Computed values

* Cs<sub>2</sub>TeO<sub>3</sub> (P321, no. 150): HSE06 calculated minimum direct band gap 4.87 eV
* GaScN<sub>2</sub> (R-3m, no. 166), +2% biaxial strain in (0001), no Poisson relaxation: LDA calculated band gap E<sub>g</sub> 1.36 eV
* InGa2P3 (P3m1), (11-20) surface, 5.9 Å film: HSE06@PBE E<sub>vac</sub> − E<sub>CBM</sub> 4.65 eV
* La<sub>3</sub>KO<sub>2</sub>N<sub>2</sub> (Cm, no. 8): r2SCAN+rVV10 energy above the lowest-energy combination of other phases 0 meV atom⁻¹
* Co<sub>2</sub>P (Fm-3m, no. 225), in the Ir<sub>2</sub>P lattice: PBE magnetization M 0.00 μ_B/atom
* Pd<sub>5</sub>Li<sub>2</sub>F<sub>12</sub> (R-3, no. 148): r2SCAN largest site-resolved magnetic moment 1.38 Bohr magnetons, magnetic polarization J 0.00 T
* Mo<sub>3</sub>WO<sub>12</sub> (Pm, no. 6), -1.2% uniaxial deformation along [100]: HSE06@PBE calculated lowest direct bandgap 3.553 eV
* ZnScInO<sub>4</sub> (R3m, no. 160), (0001) in-plane biaxial strain of -1%: LDA orientationally averaged effective hole mass (harmonic average) 1.671 m₀, strain energy 2.952 meV atom⁻¹, average in-plane stress (σ<sub>xx</sub> + σ<sub>yy</sub>)/2 (tensile > 0) -3.663 GPa
* AlNaSi (P4/nmm, no. 129): revPBE+D3(BJ) electronic density of states near the Fermi level (within about 0.2 eV) 0.119 states/eV per atom
* beta-CdP2 (P43212): r2SCAN static dielectric constant ε<sub>0</sub> 10.7
* 2H-MoTe<sub>2</sub> (P6<sub>3</sub>/mmc, no. 194): r2SCAN (remark: without LO-TO splitting) highest-frequency Γ mode without LO–TO splitting 291 cm⁻¹; vs observed: highest zone-centre phonon = 290 cm⁻¹ (micro-Raman)
* NaGaTe2 (No. 140): r2SCANh ΔH<sub>f</sub> -0.75 eV per atom
* TaNbB2O8 (I-4m2): r2SCAN crystal density 6.61 g/cm^3, energy above the lowest-energy combination of other phases 0 meV atom⁻¹, cohesive energy (E<sub>coh</sub>) 6.99 eV per atom
* CsGeH<sub>3</sub> (Cm, no. 8): r2SCAN+rVV10 ΔH<sub>f</sub> -0.20 eV per atom
* NiLaC<sub>2</sub> (Amm2, no. 38): r2SCAN+rVV10, from the Fermi surface ⟨ħω_p⟩ 3.16 eV
* VO<sub>3</sub>H (Pnma, no. 62): r2SCAN+rVV10 magnetization M 0.00 μ_B/atom
* HgRbAs (P6<sub>3</sub>/mmc, no. 194): r2SCAN+rVV10 ΔH<sub>f</sub> -0.45 eV per atom
* AlGa<sub>4</sub>InN<sub>6</sub> (Cm, no. 8), (010) surface, 9.8 Å thick film: PBE specific surface energy 1.53 J/m^2
* TiLa<sub>2</sub>H<sub>2</sub>O<sub>4</sub> (I4/mmm, no. 139): r2SCAN mean atomic volume 12.4 Å³ per atom
* MnF<sub>3</sub> (I4/m, no. 87): r2SCAN+U largest site-resolved magnetic moment 3.33 Bohr magnetons, magnetic polarization J 0.85 T, energy of the lowest non-ferromagnetic order relative to the ferromagnetic state 15 meV per magnetic atom; vs observed: MnF3 (monoclinic, C2/c): ordered moment = 4 μB (for Mn, 4.2 K)
* double perovskite ScBa<sub>2</sub>SbO<sub>6</sub>, gap: HSE06: the Bethe-Salpeter equation (on r2SCAN's bands) lowest singlet exciton binding energy from the Bethe–Salpeter equation 0.478 eV, exciton singlet–triplet splitting 173.8 meV
* WMoO6 (I4/mmm), at 5 GPa: PBEsol mean atomic volume 13.4 Å³ per atom
* Hf<sub>3</sub>GeO<sub>8</sub> (P1, no. 1): r2SCAN maximum thickness-extensional electromechanical coupling k_t² 5.8 %, maximum longitudinal piezoelectric strain coefficient 11.0 pC/N, maximum longitudinal piezoelectric stress coefficient 1.75 C m⁻², maximum e<sub>31</sub>,f 2.07 C m⁻², largest g<sub>33</sub> over all crystal orientations 68.2 mV m/N, maximum piezoelectric energy-harvesting FOM (e<sub>31</sub>,f)²/(ε_0ε_r) 27.8 GPa
* Sn<sub>2</sub>ZnCl<sub>6</sub> (R3, no. 146): HSE06 calculated band gap E<sub>g</sub> 4.56 eV
* NbMoSi (P3m1, no. 156): r2SCAN mean atomic volume 16.6 Å³ per atom
* FeCoS<sub>2</sub> (R3m, no. 160): r2SCAN largest site-resolved magnetic moment 3.13 Bohr magnetons, magnetic polarization J 0.00 T
* Pb<sub>3</sub>NBi (Pm-3m, no. 221): PBEsol crystal density 11.03 g/cm^3, mean distance to the closest neighbouring atom 2.722 Å, a-axis length 5.028 Å, average distance from the Pb site to its 2 nearest neighbors 2.514 Å
* HfO<sub>5</sub>Cl<sub>2</sub> (C222, no. 21): GW (G₀W₀@r2SCAN) calculated band gap E<sub>g</sub> 5.82 eV
* Ge5SiP6 (Cm), sheet, 2 layers: MACE-MPA-0+D3(BJ) (machine-learned potential) cleaving energy 0.57 J/m^2
* TaGaMg<sub>2</sub>O<sub>6</sub> (R3, no. 146): HSE06 ΔH<sub>f</sub> -2.66 eV per atom
* TiZrSe<sub>4</sub> (P2/m, no. 10), 2D slab, 3-layer stack: PET-MAD-S 1.6 (machine-learned potential) (remark: doubtful: it includes the strain energy of another functional's geometry) cleaving energy 0.02 J/m^2
* BCT-ZnO: PBEsol mean atomic volume 12.4 Å³ per atom; vs observed: ZnO (P63mc): volume = 11.90 Å³/atom (293 K, diffraction)